Computed values

When Ta2CrFe (Fm-3m) (+3% biaxial strain in the (001) plane) is calculated with r²SCAN (remark: without LO-TO splitting), the highest zone-center phonon frequency is 305 cm-1. We ran r²SCAN on neutral antisite yttrium on the magnesium sublattice (Y_Mg) in MgY2N (P63/mmc) (32-atom simulation cell) and found that its density of states within about 0.4 eV of the Fermi level is 0.840 states/eV per atom. We ran r²SCAN on CePtSi2 (Cmcm) and found that its largest atomic moment is 0.87 μB, its magnetisation is 0.00 T, its size of the spin polarisation at Fermi level is 0.00 % and its lead of parallel spins over the best other order is -7 meV per magnetic atom. In experiments on it, the ordered moment is 0.45 μB (for Ce, averaged over a spin-density wave, at 0.3 K, by neutron diffraction, on a polycrystal). When RbNa2CeBr6 (R3) is calculated with HSE06, the computed least direct gap is 4.85 eV.